Simulation summary

We ran hybrid DFT (HSE06) on As₃B₂Ga in #186 (+0.5% equibiaxial strain in (0001)) and found that its calculated lowest direct bandgap is 0.888 eV.
We ran hybrid DFT (HSE06) on sodium scandium silver chloride (NaScAg₂Cl₆) in #146 (pressurized to 6 GPa) and found that its calculated lowest direct bandgap is 4.634 eV and its hole effective mass (harmonic mean over directions) is 4.665 m0.
When S₂TeZn₃ in #119 (-1% axial strain in the [001] direction) is calculated with hybrid DFT (HSE06), the calculated lowest direct bandgap is 2.231 eV.
We ran DD-PBE0 on Föppl-structure dilithium peroxide ((10-10)-plane biaxial strain: +1.6%, cell clamped out of plane) and found that its calculated lowest direct bandgap is 5.763 eV. Experimentally, unstrained LiO (P63/mmc) has an optical gap of 3.0 eV (powder, 295 K, UV/Vis diffuse reflectance).
When digallium tetrachloride in #8 is calculated with DFT (r2SCAN), the calculated lowest direct bandgap is 4.244 eV.
We ran PBE0 on CdCu₂Se₄Si in #121 and found that its calculated lowest direct bandgap is 2.154 eV and its median optical excitation energy is 6.405 eV.
When Tl2YbCl4 in I4/mmm (on the lattice of Cs2YbCl4) is calculated with DFT-PBEsol (remark: doubtful: the gap is so narrow that the bands may be crossed or inverted), the calculated lowest direct bandgap is 0.133 eV.
We ran DFT (r2SCAN) on a 2D sheet of titanium tin selenide (TiSn₂Se₆) (biaxially strained in plane by +4%) and found that its calculated lowest direct bandgap is 0.775 eV.
We ran DFT (r2SCAN) on strontium selenate in #141 and found that its calculated lowest direct bandgap is 4.563 eV.
We ran N12-SX on Rb2NaInCl4 in P2/m and found that its calculated lowest direct bandgap is 4.132 eV.
When the (001) surface of FrCdI3 in C2/m (18.2 Å film) is calculated with hybrid DFT (HSE06), the calculated lowest direct bandgap is 4.016 eV.
When magnesium molybdate in #15 is calculated with hybrid DFT (HSE06), the calculated lowest direct bandgap is 4.414 eV. Experiment gives MgMoO4 (C2/m) an optical gap of 4.97 eV (the energy at which the edge's Urbach tails converge, from 100 to 500 K, by optical absorption, on a single crystal).
We ran hybrid DFT (HSE06) on semseyite (Pb₉S₂₁Sb₈) (+1.12% [100]/[010] shear strain) and found that its calculated lowest direct bandgap is 2.318 eV, its ΔE vs. the undeformed cell is 0.210 meV per atom and its shear stress σs is 0.210 GPa. Measurements on unstrained Pb9S21Sb8 (semseyite, C2/c) find a band gap of 1.5 eV.
We ran DFT (r2SCAN) on MgHgZn2Se4 in I-42m and found that its calculated lowest direct bandgap is 1.445 eV.
We ran hybrid DFT (HSE06) on MgBi2O6 in P-31m and found that its calculated lowest direct bandgap is 1.752 eV. Measurements on MgBi2O6 (trirutile, P42/mnm) find a band gap of 1.66 eV (powder, UV-Vis diffuse reflectance).
When hexagonal GaInO₃ (-0.8% equibiaxial strain in (11-20)) is calculated with hybrid DFT (HSE06), the calculated lowest direct bandgap is 3.543 eV. Measurements on unstrained GaInO3 (β-Ga2O3 type, C2/m) find a band gap of 3.3 eV (approximate).
We ran GLLB-SC on scandium calcium bismuth oxide (ScCa₂BiO₆) in #146 (+1.12% [0001]/[11-20] shear strain) and found that its calculated lowest direct bandgap is 4.573 eV.
When Cd₂O₈STe in #115 (fixed Mg₂TeSO₈ cell) is calculated with hybrid DFT (HSE06), the calculated lowest direct bandgap is 5.269 eV.
We ran evGW@r2SCAN on CsK2BiF6 in R3 (at 6 GPa) and found that its calculated lowest direct bandgap is 8.737 eV.
We ran mTASK on C₁₄H₄S₁₂ in #2 (-3% equibiaxial strain in (001)) and found that its calculated lowest direct bandgap is 1.805 eV.
When ordered Mg₀.₅Cd₀.₂₅Zn₀.₂₅O in #166 is calculated with LDA+U, the calculated lowest direct bandgap is 1.975 eV.
We ran LDA (VWN) on zinc gallium selenide (Zn₃Ga₂Se₆) in #146 and found that its calculated lowest direct bandgap is 1.065 eV.
We ran evGW@r2SCAN on tin bismuth niobium oxide (Sn₂BiNbO₆) in #146 (+4.5% axial strain in the [11-20] direction) and found that its calculated lowest direct bandgap is 4.151 eV.
We ran r2SCAN50 on tin(IV) oxide in #12 and found that its calculated lowest direct bandgap is 6.679 eV. Experimentally, SnO2 (rutile, P42/mnm) has a band gap of 3.5 eV.
When AlBGa₃N₅ in #160 is calculated with rev-vdW-DF2, the calculated lowest direct bandgap is 2.427 eV.
We ran PBEsol0 on Zn2BN2Cl in C2/c and found that its calculated lowest direct bandgap is 5.399 eV, its VRH shear modulus G is 35.02 GPa, its Hill-averaged Young's modulus is 93.74 GPa, its ν_VRH is 0.338, its longitudinal wave speed cL in a polycrystal is 5.879 km s⁻¹ and its speed of sound (shear waves, polycrystal) is 2.907 km s⁻¹.
When sodium calcium cadmium antimonide (NaCaCdSb) in #216 (fixed NaCaCdBi cell) is calculated with DFT-PBEsol, the calculated lowest direct bandgap is 0.249 eV.
We ran LAK on potassium lithium magnesium oxide (KLiMgO₂) in #12 and found that its calculated lowest direct bandgap is 4.330 eV.
When lanthanum cobalt carbide (LaCoC₂) in #76 is calculated with hybrid DFT (HSE06), the calculated lowest direct bandgap is 0.619 eV.
When ordered AlP₀.₈As₀.₂ in #119 is calculated with hybrid DFT (HSE06), the calculated lowest direct bandgap is 2.359 eV.
We ran B3LYP on C24H16S2 in P21 (at 1 GPa) and found that its calculated lowest direct bandgap is 2.878 eV.
We ran HSE06+D3 on a 2D sheet of ClCuSeTe in #14 (number of layers: 1) and found that its calculated lowest direct bandgap is 2.306 eV.